DFT results

According to LAK, CaBe2N2 in I4/mcm has a volume per atom of 11 Å3/atom. When it is measured, the volume is 10.64 Å³/atom (diffraction).
According to HSE06, rhombohedral Cs3PtF in R-3c has a computed Eg^dir of 2.33 eV.
At the r²SCAN level, orthorhombic CaB2O4 in Ama2 shows a computed Eg of 7.2 eV.
At the PBE level, L10 NiCu shows an E_f of 0.1 eV/atom.
At the PBE level, cubic GdMgAu2 in Fm-3m shows an E_f of -0.8 eV/atom.
According to r²SCAN, tetragonal LiCdSb2 in P4/mmm has a net spin moment of 0.0 μ_B/atom.
At the PBE level, tetragonal CoP2O6 in I4122 shows an E_f of -1.8 eV/atom.
According to r²SCAN+U, infinite-layer SrFeO2 has a modulus of rigidity of 67.9 GPa and a Young's modulus of 170 GPa.
According to r²SCAN+rVV10, MnVO4 in P-1 has a volume per atom of 10 Å3/atom.
According to PBEsol, orthorhombic InGaPSb in Pmm2 has a volume per atom of 27 Å3/atom.
According to r²SCAN+rVV10, orthorhombic RbCu2As4 in Cmce has a crystallographic density Dx of 5.46 g/cm^3, an energy relative to the most stable decomposition products of 43 meV atom⁻¹, an energy of cohesion of 3.24 eV/atom and a Fermi-level density of states of 0.32 per eV per atom.
At the vdW-DF-cx level, AgAuBr2 in C2/m shows a volume per atom of 28 Å3/atom.
At the PBE level, MoRhAl2 in P4/mmm shows a N(E) within ~0.2 eV of EF of 0.567 states/eV per atom and an avg. Fermi velocity vF of 5.727 10⁵ m/s.
According to r²SCAN, Lu2In2Hf3O12 in P-1 has a volume per atom of 12 Å3/atom.
According to an independent-particle absorption spectrum (r²SCAN, shifted to HSE06's gap), tetragonal NaCa4Ta3S12 in I-42d has a birefringence (λ = 589 nm) of 0.074, a real refractive index (589 nm) of 2.37 and a computed blueshift of the optical absorption onset from the electronic band gap of 0.06 eV.
At the HSE06 level, orthorhombic Cs2PoS2 in Immm shows a computed Eg^dir of 1.34 eV and a computed band-gap energy (incl. SOC) of 1.67 eV.
At the r²SCAN level, hexagonal KCuSe in P63/mmc shows a crystallographic density Dx of 4.18 g/cm^3, an energy relative to the most stable decomposition products of 13 meV atom⁻¹ and an energy of cohesion of 3.23 eV/atom.
At the r²SCAN+rVV10 level, trigonal Li5Cu2Ge2 in P-3m1 shows a computed Eg of 0.0 eV.
At the bond-order (force field) level, GaAs (-3% isotropic strain within the (111) plane) shows a volume per atom of 22 Å3/atom. In the lab, unstrained GaAs (F-43m) shows a volume of 22.59 Å³/atom (diffraction).
According to PBEsol+DMFT at 600 K with U = 7 eV and J = 0.8 eV, paramagnetic, RuVO5 in C2/c (u: 7.0, j: 0.8, double counting: following, kelvin: 600) has an Eg (DMFT, paramagnetic) of 0.0 eV, a maximum persistent local magnetic moment along one axis in the paramagnetic state (DMFT) of 2.1 μ_B and a largest DMFT instantaneous local moment m_inst along the spin quantisation axis of 2.48 μ_B.
According to revTPSS, cubic Li3Sb (ε_[111] = -0.5%, uniaxial) has a volume per atom of 17 Å3/atom. When unstrained Li3Sb (Fm-3m) is measured, the volume is 17.75 Å³/atom (diffraction).
According to HSE06, rhombohedral CsTaB6O12 in R-3 has a computed Eg^dir of 6.53 eV.
At the PBEsol+DMFT at 600 K, paramagnetic level, tetragonal Sr2NiSbO6 in I4/m (double counting: following, kelvin: 600) shows an Eg (DMFT, paramagnetic) of 0.0 eV, a maximum persistent local magnetic moment along one axis in the paramagnetic state (DMFT) of 1.0 μ_B and a largest DMFT instantaneous local moment m_inst along the spin quantisation axis of 1.37 μ_B.
At the r²SCAN level, coesite (SiO2) in C2/c shows a volume per atom of 11 Å3/atom. Experimentally, it has a volume of 11.38 Å³/atom (diffraction).